Calculated properties

[r²SCAN] ilmenite NaNbO3, -1% biaxial strain in the (0001) plane: unit-cell edge length a = 5.289 Å, c lattice constant = 15.64 Å, mass density = 4.309 g cm⁻³, nearest-neighbor distance averaged over all atoms = 1.976 Å, smallest first-neighbour distance of oxygen = 1.886 Å, largest O–ligand distance in the first coordination shell = 1.886 Å [experiment: unstrained NaNbO3 (R-3): a = 5.335, c = 15.611 Å (powder, Powder X-ray Rietveld refinement); unstrained NaNbO3 (orthorhombic, Pbcm): density = 4.55 g/cm³]
[r²SCAN] C1 N1 Nb1 Ti1 in R3m, at 7.5 GPa: lowest Γ-point phonon frequency excluding acoustic modes (imaginary reported as negative) = 182.9 1/cm
[HSEsol] Au1 Cl1 Rb2 in Fm-3m: atomic volume = 32.3 Å3/atom
[PET-MAD-S 1.6 (machine-learned potential)] TiTa2W3 in Amm2: B0 = 176 GPa
[GGA-PBEsol] BaPdAgSb2 in Cmme, Ge substituting for Sb (4-fold site), 1 in 12: ΔE_sub = 0.32 eV
[PET-OMat-S (machine-learned potential)] Hf1 Nb1 Sn1 in I4mm: lowest Γ-point phonon frequency excluding acoustic modes (imaginary reported as negative) = 140.0 1/cm
[PET-OMat-S (machine-learned potential)] Mo1 N4 Ti1 Zr2 in P3m1: B0 = 249 GPa
[PBE+D3] Bi2 Mo3 O12 in P2_1/c (remark: D3 may have made this false; it relaxed far from the starting structure): unit-cell edge length a = 7.526 Å, b = 11.762 Å, c lattice constant = 11.820 Å, β = 109.25 °
[WC] Nb1 Ru1 Ta1 W1 in P4mm: atomic volume = 16.1 Å3/atom
[optB88-vdW] Al1 Ga2 In1 Sb4 in P-42m, +2% biaxial strain in the (001) plane (remark: without LO-TO splitting): highest Γ-point phonon frequency = 280 1/cm
[r²SCAN] FeRu2Al3 in P4/mmm: reflectivity at 450 nm = 46 %, reflectivity at 550 nm = 50 %, reflectivity at 633 nm = 50 %, reflectivity at 650 nm = 50 %
[r2SCAN+rVV10] La10Sb3Te3 in P-62m: Vzz at the Sb nucleus = 4.76 ×10²¹ V/m², asymmetry parameter of the electric field gradient at Sb = 0.75, size of the Sb NMR quadrupolar coupling CQ = 62.6 MHz, highest nuclear quadrupole resonance frequency of antimony = 17.2 MHz, Vzz at the Te nucleus = 2.09 ×10²¹ V/m², asymmetry parameter of the electric field gradient at Te = 0.63
[r2SCAN + SOC] Co5 Pd1 Pt6 in Cmmm: μ₀M_spin = 0.92 T
[r²SCAN] Ca5 Sr1 in Amm2: atomic volume = 45.3 Å3/atom
[PET-OMat-S (machine-learned potential)] MnCo2CuN in P4/mmm: lowest Γ-point phonon frequency excluding acoustic modes (imaginary reported as negative) = 151.8 1/cm
[r2SCAN+U] B6 Cr1 O18 Sc1 Sr6 in R-3, at 600 K: median MFP of heat-carrying phonons = 11 nm, thermal-conductivity-weighted median phonon group velocity = 3.2 km s⁻¹, thermal-conductivity-weighted median phonon lifetime = 3.3 ps